zirconium monosilicide/cadmium selenide (0001̄) stack by r²SCAN => energy per unit interface area -0.14 J m-2
C₁₈H₃₂CdN₆O₈ [C2, no. 5], Cl substituting for O, site 4c at 0.07 0.29 0.31, in equilibrium with the phases into which the crystal would decompose by r²SCAN+rVV10 with HSE06 band edges => E_form at the VBM (q = +1) -0.17 eV, E_form at the VBM (q = 0) 2.89 eV, E_form at the VBM (q = -1) 7.31 eV
Sr₂NiRh₃Ga₄ [P4̄m2, no. 115] by r²SCAN => first-neighbor distance r(Ni–Ga) 2.47 Å, first-neighbor distance r(Rh–Ga) 2.47 Å, first-neighbor distance r(Sr–Ga) 3.27 Å
BaAg₃Al₂ [Cmcm, no. 63] by r²SCAN => ΔHf -0.29 eV/atom
Sr₂CuInO₃S [P4/nmm, no. 129] by r²SCAN with spin–orbit coupling (remark: The undoped crystal's own electrons and holes change the coefficient by 10 μV/K or more up to 10¹⁸ per cm³ at 900 K, and the second set's often at heavier doping and lower temperature too. Those values hang on the gap, and on giving electrons and holes the same relaxation time. r2SCAN usually makes a gap too narrow. HSE06 gives these bands a gap of 2.00 eV) => intrinsic σ/τ at 600 K 6.7e-05 ×10¹⁸ per Ω m s, intrinsic σ/τ at 900 K 0.0051 ×10¹⁸ per Ω m s
YAuC2 [Amm2] by MACE-MPA-0 (machine-learned potential) => lowest optical phonon frequency at Γ (imaginary shown as negative) 101.2 1/cm
ScAgGa [Imm2, no. 44] by r²SCAN => elastic constant C11 185 GPa, elastic constant C12 51.8 GPa, elastic constant C13 72.9 GPa, elastic constant C22 131 GPa, elastic constant C23 55.9 GPa, elastic constant C33 182 GPa
Zr₄Ru₃Pd [Pmmm, no. 47] by r²SCAN (remark: metallic, and in good metals electrons carry most of the heat) => K/μ 3.67, longitudinal wave speed cL 5.17 km/s, transverse elastic wave velocity vt 2.31 km/s, Debye sound velocity vD 2.61 km/s, Debye temp. 298 K, minimum lattice contribution to the thermal conductivity 0.80 W m-1 K-1
HfRuRhIn [P4̄3m, no. 215] by LAK => theoretical VBM–CBM gap 0.00 eV
Ti₂NbP [Pnma, no. 62] by r²SCAN => average Bader volume of Ti 11.8 Å^3, average Bader volume of Nb 19.2 Å^3, average Bader volume of P 19.8 Å^3
BaZrP₂O₈ [P3̄m1, no. 164] by SevenNet-l3i5 (machine-learned potential) => lowest optical phonon frequency at Γ (imaginary shown as negative) -44.32 1/cm
NiPt5 [P4/mmm] by r²SCAN => g(EF) 1.05 per eV per atom
Ir2Sn3 [P63/mmc] by r²SCAN => reflectivity at 450 nm 47 %, reflectivity at 550 nm 46 %, reflectivity at 633 nm 48 %, reflectivity at 650 nm 49 %
CrNi2Pd [P4/mmm] by r²SCAN => magnetic moment per atom 0.57 μB/atom
Ba₂Y(CO₃)₂F₃ [Pbcn, no. 60], neutral vacant C site, C-rich by r²SCAN => formation energy 6.83 eV
C₁₆H₁₇N₃O₃ [P1̄, no. 2] by r²SCAN+rVV10 => ΔHf -0.06 eV/atom
C₁₄H₉ClN₂O₂S [P1̄, no. 2] by r²SCAN+rVV10 => modulus of rigidity (G) 5.9 GPa, Young's modulus of elasticity 15.4 GPa, lateral contraction ratio ν 0.31, mass per unit volume 1.67 g/cm3, modulus of hydrostatic compression 12.6 GPa, elastic anisotropy (universal index) 3.0
SrRuSi₃ [I4mm, no. 107], on the lattice of SrRuGe3 by AM05 => theoretical VBM–CBM gap 0.00 eV
NaMnScTe₃ [Cmcm, no. 63] by r²SCAN+rVV10 => first-neighbor distance r(Mn–Te) 2.65 Å, first-neighbor distance r(Sc–Te) 2.94 Å, first-neighbor distance r(Na–Te) 3.30 Å
Ti3In3Al2 [P-62m], (10-10) surface, 12.8 Å film by PBEsol => electron work function 3.94 eV
LaTeI [Pmmn, no. 59] by r²SCAN+rVV10 => mh* along b 0.21 mₑ, effective hole mass parallel to a 1.4 mₑ, effective hole mass along the crystallographic c axis 6.1 mₑ
KPrSiSe4 [P21] by r²SCAN+rVV10 => √⟨u_a²⟩ of K at 298 K 0.182 Å, √⟨u_b²⟩ of K at 298 K 0.191 Å, root mean square atomic displacement (K, ∥ c, 298 K) 0.134 Å, √⟨u_a²⟩ of Pr at 298 K 0.107 Å, √⟨u_b²⟩ of Pr at 298 K 0.119 Å, root mean square atomic displacement (Pr, ∥ c, 298 K) 0.115 Å
wurtzite CdS [P6₃mc, no. 186], -1% uniaxial strain along [0001] by MACE-MPA-0 (machine-learned potential) => cell volume per atom 26.2 Å³ per atom; vs observed: unstrained CdS (P63mc): volume 25.12 Å³/atom (diffraction)
Sc2HfCu [P4/mmm], -0.5% uniaxial strain along [001] by r²SCAN => lowest optical phonon frequency at Γ (imaginary shown as negative) 103.0 1/cm
La₂Ir₄AlGe₃ [P4̄m2, no. 115], 193Ir Mössbauer parameters by r²SCAN => average isomer shift relative to Ir metal 0.27 mm/s
In2Ga4As3Sb3 [P31m] by PET-OMat-S+D3(BJ) (machine-learned potential) => ΔHf -0.14 eV/atom
Sc₂PtCuAl₄ [Amm2, no. 38] by r²SCAN => cell volume per atom 16.8 Å³ per atom
IrAuIn4 [P4/mmm], 193Ir Mössbauer spectrum by r²SCAN => isomer shift (IS) at the Ir site relative to Ir metal -0.05 mm/s
YCo₂RhSi₂ [Imma, no. 74] by r²SCAN => average Bader volume of Y 14.4 Å^3, average Bader volume of Co 13.6 Å^3, average Bader volume of Rh 18.9 Å^3, average Bader volume of Si 12.0 Å^3
BaLaB₁₂ [Fm3̄m, no. 225] by r²SCAN => minimum B–B interatomic distance 1.70 Å, first-neighbor distance r(Ba–B) 3.09 Å, first-neighbor distance r(La–B) 3.09 Å
ScNi3Cu2 [P213], (201) surface by r²SCAN => surface energy 2.12 J m-2
C6H14P4O4Te2 [P-1] by HSE06+D3(BJ) (remark: doubtful: it includes the strain energy of another functional's geometry) => ΔHf -0.10 eV/atom